DFT results

[DFT-LDA] AlB2-type TaB2 (space group P6/mmm), compare: mixture: volume in the local-density approximation = 8.85 Å3/atom, LDA-calculated formation enthalpy ΔHf at 0 K = -0.719 eV atom⁻¹; vs observed: volume 8.98 Å³/atom (diffraction), formation enthalpy -50.2 kcal/mol, or -0.726 eV/atom